Computed values

* Mg3S2Te (Cm, no. 8): LDA (remark: doubtful: it includes the strain energy of another functional's geometry) heat of formation -1.26 eV atom⁻¹
* C16H20CuN14 (P-1, no. 2): r2SCAN+rVV10 average electron effective mass 32.00 m₀
* sillenite-type Bi12TiO20, missing Ti atom (V(Ti)): r2SCAN with HSE06 band edges (remark: further charges may be stable) unpaired electron count at charge +1 1, unpaired electron count at charge -4 0.00
* Ti5WMn4 (P4/mmm, no. 123): r²SCAN fractional change in magnetic moment per fractional change in volume 2.04
* ordered Mo0.75W0.25Te0.5S0.5Se (Pm, no. 6), periodic 2/2 multilayer: r2SCAN+D3(BJ) average electron effective mass 0.61 m₀
* Y4GaS3 (I4/mmm, no. 139): r²SCAN ε2^inter(3 eV) 7.2, ε2^inter(5 eV) 5.4
* CoNi (Pnma, no. 62): r²SCAN Co 3d partial density of states at the Fermi level per eV per Co atom 0.53, Ni 3d partial density of states at the Fermi level per eV per Ni atom 0.61
* HfPtSn (F-43m): rVV10 cell length a 6.433 Å [experiment: a = 6.31 Å (diffraction)]
* NaAlSi6O(CN2)4N6 (P21, no. 4): PBE0 volume per atom 13.5 Å³/atom
* RhVO4 (Cmmm): r²SCAN ⟨V_Bader⟩(Rh) 10.7 Å3, ⟨V_Bader⟩(V) 6.6 Å3, ⟨V_Bader⟩(O) 10.7 Å3
* 4H-SiC (P63mc, no. 186), Cu-for-C substitution (Cu(C)), on the 2a site, fractional coordinates 0, 0, 0.19: HSE06 (remark: further charges may be stable) acceptor ionization energy (0/−) 2.57 eV, (0/−) charge transition level below the CBM 0.57 eV, (−/2−) charge transition level above the VBM 3.06 eV, (−/2−) charge transition level below the CBM 0.08 eV
* BaAg2S2 (P-3m1), (0001) surface, ending in Ag over S, from the bulk band edges: HSE06 surface ionization energy 5.52 eV